r2SCAN, harmonic, at constant volume gives the strontium fluoride SrF<sub>2</sub> (space group P-62m) a molar heat capacity at constant volume at 298 K (harmonic, r²SCAN) of 67.8 J/(mol K). In experiments on SrF2 (Fm-3m), the heat capacity is 69.9 J/(mol K) (polycrystal, cast).

PET-OMAD-S (machine-learned potential) predicts that the zirconium molybdenum carbide ZrMoC<sub>2</sub> (space group P-6m2) has a S_298.15 of 65.28 J/(mol K).

PBEsol predicts that rock-salt KCl (space group Fm-3m) has an average linear thermal expansion coefficient at room temperature of 37.35 ppm/°C, a Grüneisen parameter at room temperature of 1.581, a molar heat capacity at constant pressure and 300 K of 51.12 J/(mol K) and a S_298.15 of 82.82 J/(mol K). Experimentally, it has a linear thermal expansion coefficient of 36.5 10⁻⁶/K (rocksalt), a Grüneisen parameter of 1.6 (298 K, thermal expansion), a heat capacity of 51.5 J/(mol K) (298.15 K) and a standard entropy of 19.8 cal/(mol K) (298 K, heat capacity integration).

PBEsol gives the Ti-Al compound TiAl (space group P-3m1) a S_298.15 of 55.92 J/(mol K). Experiment gives TiAl (δ) a standard entropy of 52.3 J/(mol K) (298 K).

PBEsol predicts that SiS<sub>2</sub> (space group P3<sub>2</sub>21) has a lowest optical-branch frequency at the BZ center (negative for an imaginary mode) of 58.27 cm-1, a linear thermal expansion coefficient perpendicular to the c axis at room temperature of 19.16 ppm/°C, a Grüneisen parameter at room temperature of 0.726, a molar heat capacity at constant pressure and 300 K of 62.61 J/(mol K) and a S_298.15 of 77.79 J/(mol K). In the lab, SiS2 (Ibam) shows a heat capacity of 77 J/(mol K) and a standard entropy of 80.3 J/(mol K) (298 K).

PET-OMAD-S (machine-learned potential) gives B2 CoAl (space group Pm-3m) an average linear thermal expansion coefficient at room temperature of 9.593 ppm/°C, a Grüneisen parameter at room temperature of 1.636, a molar heat capacity at constant pressure and 300 K of 43.46 J/(mol K) and a S_298.15 of 42.36 J/(mol K). Measurements on it find a standard entropy of 54.4 J/(mol K) (cubic, 298 K).

PET-OMAD-S (machine-learned potential) gives bcc Ta an average linear thermal expansion coefficient at room temperature of 7.850 ppm/°C, a Grüneisen parameter at room temperature of 1.826, a molar heat capacity at constant pressure and 300 K of 24.65 J/(mol K) and a S_298.15 of 43.29 J/(mol K). When it is measured, the linear thermal expansion coefficient is 6.5 10⁻⁶/K (300 K, experiment column), the Grüneisen parameter is 1.7 (bcc), the heat capacity is 25 J/(mol K) (293 K, listed as c_v) and the standard entropy is 41.5 J/(mol K) (298.15 K, evaluated compilation).

PET-OMAD-S (machine-learned potential) predicts that Mo (space group Im-3m) has an average linear thermal expansion coefficient at room temperature of 5.474 ppm/°C, a Grüneisen parameter at room temperature of 1.686, a molar heat capacity at constant pressure and 300 K of 23.44 J/(mol K) and a S_298.15 of 29.00 J/(mol K). Measurements on it find a linear thermal expansion coefficient of 5 10⁻⁶/K (at STP), a Grüneisen parameter of 1.6 (bcc), a heat capacity of 24.1 J/(mol K) (solid) and a standard entropy of 28.605 J/(mol K) (single crystal, 298.15 K, low-temperature calorimetry).